We ran r²SCAN on Y₂Ni₄SnGe₃ [P4̄m2] and found that its lattice parameter a is 4.103 angstrom and its lattice constant c is 9.829 angstrom.
We ran HSE06 on MgZnTe₂ [Pmn2₁] (+3% uniaxial strain along [100]) and found that its lattice parameter a is 4.573 angstrom, its lattice parameter b is 8.935 angstrom, its lattice constant c is 6.192 angstrom, its density is 4.527 g/cm3, its average nearest-neighbor distance ⟨d_NN⟩ is 2.696 angstrom and its min. Zn–1NN distance is 2.662 angstrom.
When a Ga_Hg center in copper mercury iodide [P4̄2m] (1 in 4) is calculated with r²SCAN, the lattice parameter a is 6.095 angstrom, the lattice constant c is 6.329 angstrom, the average distance from the dopant site to its 4 nearest neighbors is 2.822 angstrom and the relative variation of the volume per atom is -0.096 %.
When PtPd₂Cu₆ [C2/m] is calculated with GGA-PBEsol, the lattice parameter a is 8.252 angstrom, the lattice parameter b is 3.720 angstrom, the lattice constant c is 7.786 angstrom, the density is 11.59 g/cm3, the average nearest-neighbor distance ⟨d_NN⟩ is 2.563 angstrom and the conventional unit-cell parameter β is 108.9 °.
When V4C3 [C2/m] is calculated with r²SCAN, the lattice parameter a is 10.52 angstrom, the lattice parameter b is 2.934 angstrom, the lattice constant c is 5.045 angstrom, the density is 5.741 g/cm3, the average nearest-neighbor distance ⟨d_NN⟩ is 1.991 angstrom and the conventional unit-cell parameter β is 117.0 °.
We ran GGA-PBEsol on Ga₂AlB₃N₂As₄ [Cm] and found that its lattice parameter a is 17.98 angstrom, its lattice parameter b is 3.403 angstrom, its lattice constant c is 6.004 angstrom, its density is 5.040 g/cm3, its average nearest-neighbor distance ⟨d_NN⟩ is 1.915 angstrom and its conventional unit-cell parameter β is 109.2 °.
As measured, unstrained AgInSe2 (chalcopyrite, I-42d) has a = 6.102, c = 11.69 Å (298 K) and a density of 5.81 g/cm³ (X-ray). When chalcopyrite silver indium selenide [I4̄2d] (+0.8% uniaxial strain along [001]) is calculated with HSE06, the lattice parameter a is 6.144 angstrom, the lattice constant c is 11.99 angstrom, the density is 5.586 g/cm3, the average nearest-neighbor distance ⟨d_NN⟩ is 2.623 angstrom, the min. Se–1NN distance is 2.605 angstrom and the distance from Se to its farthest first-shell neighbor is 2.674 angstrom.
In experiments on SiI3 (R-3), a = 7.144, c = 22.213 Å (single crystal, 173 K, single-crystal X-ray diffraction). We ran HSE06+D3 on SiI3 [R-3] and found that its lattice parameter a is 7.379 angstrom, its density is 3.737 g/cm3 and its average nearest-neighbor distance ⟨d_NN⟩ is 2.413 angstrom.
We ran r²SCAN on As substituting for Si (next to 8 Mo and 2 P) in Mo10Si5P [I422] (1 in 15) and found that its lattice parameter a is 9.622 angstrom, its lattice constant c is 4.902 angstrom, its average distance from the dopant site to its 10 nearest neighbors is 2.589 angstrom and its relative variation of the volume per atom is 0.437 %.
We ran GGA-PBEsol on Sc₆CoNi [Pmmm] and found that its lattice parameter a is 3.148 angstrom, its lattice parameter b is 6.318 angstrom, its lattice constant c is 7.823 angstrom, its density is 4.134 g/cm3, its average nearest-neighbor distance ⟨d_NN⟩ is 2.790 angstrom and its min. Sc–1NN distance is 2.667 angstrom.
We ran r²SCAN on a Ga_Si center in tantalum disilicide [P3₂12] (1 in 18) and found that its lattice parameter a is 4.791 angstrom, its lattice constant c is 6.578 angstrom, its average distance from the dopant site to its 14 nearest neighbors is 2.861 angstrom and its relative variation of the volume per atom is 0.684 %.
We ran HSE06 on BaGaAlSe4 [P4/nbm] (+1.5% biaxial strain in the (001) plane) and found that its lattice parameter a is 8.241 angstrom, its lattice constant c is 6.208 angstrom, its density is 4.332 g/cm3, its average nearest-neighbor distance ⟨d_NN⟩ is 2.554 angstrom, its min. Al–1NN distance is 2.398 angstrom and its distance from Al to its farthest first-shell neighbor is 2.398 angstrom.
As measured, AgBiSe2 (R-3m) at ambient pressure has a = 4.165, c = 19.793 Å (diffraction). As measured, AgBiSe2 (room-temperature phase, hexagonal, P-3m1) at ambient pressure has a density of 7.94 g/cm³ (298 K, X-ray). When β-silver bismuth selenide (at 1.5 GPa) is calculated with HSE06, the lattice parameter a is 4.139 angstrom, the lattice constant c is 19.63 angstrom, the density is 8.124 g/cm3, the average nearest-neighbor distance ⟨d_NN⟩ is 2.879 angstrom, the min. Ag–1NN distance is 2.862 angstrom and the distance from Ag to its farthest first-shell neighbor is 2.862 angstrom.
We ran HSE06 on Nb2MoO8 [Cmm2] and found that its lattice parameter a is 3.758 angstrom, its lattice parameter b is 20.48 angstrom, its lattice constant c is 3.954 angstrom, its density is 4.471 g/cm3, its average nearest-neighbor distance ⟨d_NN⟩ is 1.826 angstrom and its min. O–1NN distance is 1.690 angstrom.
When Pt₅AlSi [P4/mmm] is calculated with r²SCAN, the lattice parameter a is 3.905 angstrom, the lattice constant c is 6.916 angstrom, the density is 16.22 g/cm3 and the average nearest-neighbor distance ⟨d_NN⟩ is 2.538 angstrom.
When a Mn_Si center in A15 trimolybdenum silicide (1 in 8) is calculated with GGA-PBEsol, the lattice parameter a is 4.865 angstrom, the average distance from the dopant site to its 12 nearest neighbors is 2.723 angstrom and the relative variation of the volume per atom is 0.214 %.